Simulation summary

tetragonal Sm₂CoGa₈ (P4/mmm) was studied in r²SCAN, where its volume per atom equals 18.3 Å³ per atom. monoclinic Zr₂NiGa₂ (C2/m) was studied in r²SCAN, where its N(E_F) equals 0.75 per eV per atom. Within r²SCAN+rVV10 with HSE06 band edges, a film of Pt(111) on NaTlO₂(101̄4) (remark: this method failed a lab check: a barrier's change between two metals on one substrate) is found to have an electron Schottky barrier of -0.219 eV and a hole Schottky barrier of 2.05 eV. Within r²SCAN, orthorhombic KLaSi(CN₂)₄ (P2₁2₁2) (remark: signs depend on the cell's orientation) is found to have a Pockels coefficient r41 of 1.10 pm/V, a Pockels coefficient r52 of 1.04 pm/V and a Pockels coefficient r63 of 0.84 pm/V. monoclinic MgAgInSe₂S (Cm) was studied in SCAN, where its hole effective mass (harmonic mean over directions) equals 0.895 m_e. tetragonal K₄AgCl₆ (P4/mnc) was studied in r²SCAN+rVV10 shifted to the HSE06 gap, where its calculated onset energy in excess of the band gap E_g equals 0.24 eV, its lowest photon energy with direct absorption coefficient α_dir ≥ 10 μm⁻¹ equals 1.48 eV, its absorption coefficient at 589 nm from direct transitions equals 0.53 per μm and its ideal solar conversion efficiency of a 0.5 micron thick PV cell without phonon-assisted absorption equals 21.0 %. monoclinic VPtS₃Se (Pm) was studied in r²SCAN+rVV10, where its photon energy at which the absorption coefficient reaches 10 μm⁻¹ equals 0.912 eV, its refractive index at 193 nm equals 1.549 and its 193 nm extinction coefficient equals 1.510. Within PBE+D3, CoSb₃ skutterudite (remark: without LO-TO splitting) is found to have a highest optical phonon frequency at Γ of 278 1/cm. When it is measured, the highest zone-centre phonon is 275 cm⁻¹ (infrared reflectivity). Within diffusion Monte Carlo on cohesion (with LDA's fixed nodes), rhombohedral Mg₂P₂Se₆ (R3̄) is found to have an E_coh (DMC) of 3.27 eV/atom. Mg3MnO2(BO3)2 (C2/m) (at 600 K) was studied in r²SCAN+U, where its median group velocity v_g of the heat carriers in the most thermally resistive direction equals 3.3 km/s and its median lifetime of heat-carrying phonons along the direction of lowest thermal conductivity equals 5.0 ps. orthorhombic NiCuIn₃ (Imma) was studied in r²SCAN, where its calculated bandgap energy equals 0.00 eV. cubic Ni₂CoSn (F4̄3m) was studied in r²SCAN, where its density equals 9.460 g/cm3, its mean nearest-neighbour (NN) spacing equals 2.562 Å, its cell parameter a equals 5.917 Å and its average nearest-neighbor distance at the 8-coordinate Ni site equals 2.562 Å. A nearest-neighbor Hᵢ–V_Al pair in α-Al₂O₃ (R3̄c) was studied in HSE06, where its (0/-1) acceptor level above the valence band equals 1.36 eV, its (0/-1) acceptor level below the conduction band equals 6.74 eV, its (-1/-2) double acceptor level above the valence band equals 1.76 eV and its (-1/-2) double acceptor level below the conduction band equals 6.34 eV. CdHg3Te4 (I-42m) was studied in HSE06, where its calculated bandgap energy equals 0.30 eV. The (100) surface plane of monoclinic ordered Ga₀.₄Al₀.₆P (C2) (12.9 Å thick film) was studied in r²SCAN, where its surface energy per unit area equals 1.71 J m-2. Rh(001) in contact with ε-TaN-structured TaN(101̄1) was studied in r²SCAN+rVV10, where its interfacial separation equals 1.55 Å. The (001) surface of rutile VO2 (P42/mnm) (5.6 Å film) was studied in r²SCAN, where its work function Φ equals 4.97 eV. In the lab, VO2 (P21/c) shows a work function of 4.81 eV. trigonal Ca₅Ta₄O₁₅ (P3̄c1) was studied in r²SCAN, where its energy above the convex hull equals 59 meV/atom, its E_coh equals 6.81 eV/atom, its density equals 6.39 g/cm3 and its formation energy per atom including spin-orbit coupling equals -3.271 eV/atom. monoclinic Y₆C₂O (C2/m) was studied in r²SCAN+rVV10, where its number of electrons per f.u. not assigned to any atom equals 0.58. Cr3Si-type Mo₃Pt was studied in PET-MAD-S 1.6 (machine-learned potential), where its volume per atom equals 15.5 Å³ per atom. Measurements on it find a volume of 15.50 Å³/atom (diffraction). tetragonal Ni₂RhCu (P4/mmm) was studied in r²SCAN with spin–orbit coupling, where its spin magnetization equals 0.56 T. Ba2ZnAs2 (Cmc21) was studied in r²SCAN+rVV10 shifted to the HSE06 gap, where its index of refraction for a-polarized light (589 nm) equals 3.51, its index of refraction for b-polarized light (589 nm) equals 3.58 and its n (E ∥ c, λ = 589 nm) equals 3.51. Within r²SCAN, hexagonal ordered PtIn₀.₅Al₀.₅ (P6₃/mmc) is found to have a C11 of 250 GPa, a C12 of 139 GPa, a C13 of 131 GPa, a C33 of 175 GPa and a C44 of 74.7 GPa. Within r²SCAN, a self-trapped electron in Hf7ZrO16 (P1) is found to have a trapping energy of 0.57 eV, an E_c − E_t of 1.48 eV and a lattice distortion energy of 0.91 eV. tetragonal GdAg₂In (P4/mmm) (ordered, space group P4/mmm, 67% unlike pairs) was studied in PBEsol, where its formation energy equals -0.24 eV/atom. Within r²SCAN, orthorhombic SrAuSn₃ (Cmmm) is found to have a N(E_F) of 0.30 per eV per atom. monoclinic LiBeGaCl₄ (P2₁/m) was studied in r²SCAN+rVV10, where its in-plane electron effective mass equals 1.5 m_e, its electron density-of-states effective mass equals 1.3 m_e, its N_C (300 K) equals 3.9e+19 cm^-3, its spacing of the two lowest CBs equals 0.10 eV, its hole effective mass equals 1.0 m_e and its in-plane hole mass equals 1.6 m_e. orthorhombic Sc₂Se₃ (Immm) was studied in PBEsol, where its lowest zone-center optical phonon frequency (negative if imaginary) equals 70.06 1/cm, its κ_l,avg (300 K) equals 6.966 W/m·K and its κ_l,avg (300 K, no isotope scattering) equals 7.087 W/m·K. SrCu9Au4 (P-31m) was studied in r²SCAN, where its formation energy equals -0.07 eV/atom. Within r²SCAN, orthorhombic Al₄CO₄ (Cmc2₁) (T/K = 300) is found to have a third-order force as a percentage of the second-order force for classical thermal displacements of 14, a percentage share of four-phonon interactions in the scattering of heat-conducting phonons of 3 and a percent of lattice heat conduction due to interband phonon tunneling of 1. Within r²SCAN, monoclinic YRh₈P₂ (C2/m) is found to have a real part of the relative permittivity at 633 nm of -12 and an imaginary part of the dielectric function at 633 nm of 28. Within WC, cubic Tl₂LiYI₆ (Fm3̄m) is found to have a volume per atom of 38.5 Å³ per atom.